Q: What does r²SCAN give for Ga2Sr2SiO7 (P2_1, No. 4) (remark: signs depend on the cell's orientation)?
A: The clamped-ion electro-optic coefficient r63 is -0.01 pm/V, the clamped-ion electro-optic coefficient r52 is -0.01 pm/V, the clamped-ion electro-optic coefficient r32 is 0.06 pm/V, the clamped-ion electro-optic coefficient r22 is -0.18 pm/V, the clamped-ion electro-optic coefficient r41 is -0.01 pm/V and the clamped-ion electro-optic coefficient r61 is -0.08 pm/V.

Q: What does r²SCAN give for Y2Sr3O6 (I4/mmm, No. 139) (remark: has imaginary modes; without LO-TO splitting)?
A: The highest-frequency Γ mode without LO–TO splitting is 623 cm^-1.

Q: What does r²SCAN give for the (010) surface of Co3C (Pnma)?
A: The surface formation energy is 2.3 J/m2.

Q: What does r2SCAN+U give for MnNiBa2ClF7 (P2_1/m, No. 11)?
A: The site-averaged Ni spin moment (incl. induced contributions) is 2 μB and the site-averaged Mn spin moment (incl. induced contributions) is 5 μB.

Task: estimate the HSE06+D3 result for rock-salt calcium selenide.
Answer: calculated E_gap 2.9 eV
As measured, it has a band gap of 3.85 eV.

Task: estimate the GGA-PBEsol result for MnTa7Ti4 (P4/mmm, No. 123).
Answer: crystallographic density D_x 12.61 g/cm3, E_hull (compound itself excluded from the hull) 113 meV atom⁻¹ and density of states at the Fermi level 1.52 per eV per atom

Task: estimate the r²SCAN result for Ni2ScLaSi4 (Amm2, No. 38).
Answer: interband part of Im ε(ω) at a photon energy of 0.5 eV 46, interband part of Im ε(ω) at a photon energy of 0.75 eV 25, interband part of Im ε(ω) at a photon energy of 1 eV 19, interband part of Im ε(ω) at a photon energy of 1.25 eV 20, interband part of Im ε(ω) at a photon energy of 1.5 eV 18 and interband part of Im ε(ω) at a photon energy of 2 eV 19

Task: estimate the r²SCAN result for Cr5KSe8 (C2/m, No. 12).
Answer: 3p-projected electron count per K site in the occupied bands 6.0, occupied K 3p band center relative to the valence band maximum -14.63 eV, 3d-projected electron count per Cr site in the occupied bands 4.7, occupied Cr 3d band center relative to the valence band maximum -2.37 eV, 4p-projected electron count per Se site in the occupied bands 4.7 and occupied Se 4p band center relative to the valence band maximum -3.04 eV

Task: estimate the r2SCAN+rVV10 with HSE06 band edges result for a Se vacancy (V_Se) in InBi3Se6 (R3m, No. 160) (at (0, 0, 0.41) on Wyckoff site 3a, growth optimized to form this defect) (remark: further charges may be stable).
Answer: formation energy with the Fermi level at midgap 0.93 eV

Q: What does r²SCAN give for LaBS3 (P2_1/m, No. 11)?
A: The electric field gradient (EFG) V_zz at lanthanum nuclei is 2.11 ×10²¹ V/m², the La quadrupolar asymmetry parameter η_Q is 0.65, the magnitude of e²qQ/h at the La site is 10.5 MHz, the position of the highest-frequency peak in the lanthanum NQR spectrum is 2.16 MHz, the electric field gradient (EFG) V_zz at boron nuclei is 2.45 ×10²¹ V/m² and the B quadrupolar asymmetry parameter η_Q is 0.01.

Task: estimate the r²SCAN result for L12 Ir3Sc.
Answer: energy of the highest-frequency phonon mode 32 meV

Q: What does r2SCAN+rVV10 give for GaSr2AsSe5 (Cmc2_1, No. 36)?
A: The distance to the convex hull is 16 meV atom⁻¹, the cohesive energy is 3.91 eV atom⁻¹ and the crystallographic density D_x is 5.15 g/cm3.